Simulation summary

crystal, space group, system, functional, result, measured
Pb2CdRuO6, C2/m, -, r2SCAN, mean atomic volume 13.5 Å³ per atom, -
PoO2, P-3m1, -, HSE06, calculated energy gap 1.25 eV, -
RbMoN2, R-3m, -, PBE, modulus of elasticity in shear 79 GPa; Young's modulus (Y) 195 GPa, -
cubic Mg2Sn, -, at 3 GPa, r2SCAN, mean atomic volume 24.3 Å³ per atom, Mg2Sn (Fm-3m) at ambient pressure: volume = 25.73 Å³/atom (diffraction)